DFT results

Lu (P6_3/mmc), uniaxial [0001] strain of +2% by GGA-PBEsol => calculated band gap 0.00 eV [experimental value: unstrained Lu (P63/mmc): band gap 0 eV (a metal, no gap)]
ScGa2AlN4 (scandium gallium aluminum nitride) (P-4m2) by HSE03 => calculated smallest direct gap 3.631 eV
intermetallic ScNb3Mo2Ga4 (Amm2) by a learned potential, which relaxed it where DFT didn't => volume, as a learned potential alone relaxes it 16.40 Å³ per atom, formation energy, as a learned potential alone relaxes it -0.343 eV per atom, energy above rivals, as a learned potential alone relaxes it 68 meV per atom
SnGeSi6 (P-42m) by SCAN => formation energy 0.09 eV/atom
PtLi2O6H6 (P-31m) by r2SCAN+rVV10 => formation energy -1.15 eV/atom
intermetallic YbPt3 (Pm-3m) by r2SCAN meta-GGA => formation energy -0.87 eV/atom
Sc4S7O23 (P1) by G₀W₀@r2SCAN, before the exciton => calculated band gap by G0W0, before the exciton 6.70 eV
intermetallic Zr14Nb2Fe3 (P6/mmm) by r2SCAN meta-GGA (remark: the magnetic order is undecided) => magnetic moment 0.00 μB/atom
BaSrNBr (P2/m) by GGA-PBEsol => formation energy -1.37 eV/atom
CaPbS2 (calcium lead sulfide) (P4/mmm) by vdW-DF-cx => magnetic moment 0.00 μB/atom
Gd6Hg2N (P4/mmm) by r2SCAN meta-GGA => volume 25.4 Å³/atom
intermetallic TiMo (Pm-3m) by PET-OMat-S (machine-learned potential) => volume 15.8 Å³/atom
antifluorite Li2Te, +2.4% uniaxial deformation along [111], cell otherwise fixed by PBE+D3 (remark: doubtful) => calculated band gap 1.93 eV
intermetallic Rh3Cu (P-6m2) by PET-OMAD-S (machine-learned potential) => shear modulus (Hill average) 114.7 GPa, Young's modulus (Hill average) 298.2 GPa, elastic constant C11 449.2 GPa, elastic constant C12 153.4 GPa, elastic constant C13 160.2 GPa, elastic constant C33 399.8 GPa
KBiTe2 (R-3m) by DD-r2SCANH with spin-orbit coupling => excess of the least direct gap over the band gap by DD-r2SCANH 0.12 eV
Ta2NbB6 (tantalum niobium boride) (R-3m) by GGA-PBE => volume 9.2 Å³/atom
Ni4TeSe3S4 (R3) by r2SCAN meta-GGA => formation energy -0.32 eV/atom
NaCl-type LaS by DFT-LDA => bulk modulus 96 GPa [experimental value: bulk modulus 89 GPa]
Tl2SnTe2 (thallium tin telluride) (R-3m) by r2SCAN+rVV10 => magnetic moment 0.00 μB/atom
MnF4 (manganese fluoride) (I-42d) by r2SCAN+U => formation energy -2.41 eV/atom [experimental value: MnF4 (phase not stated): formation enthalpy -1108 kJ/mol (298 K)]
Mo2O3 (Immm) by r2SCAN+U => density 6.37 g/cm³
RuOF2 (C2/c) by r2SCAN meta-GGA => formation energy -1.65 eV/atom
CsAuCl2 (cesium gold chloride) (Pa-3) by HSE06 hybrid DFT => calculated least direct gap 5.11 eV
Pb2SnSe3 (I4/mmm) by GGA-PBEsol => volume 27.7 Å³/atom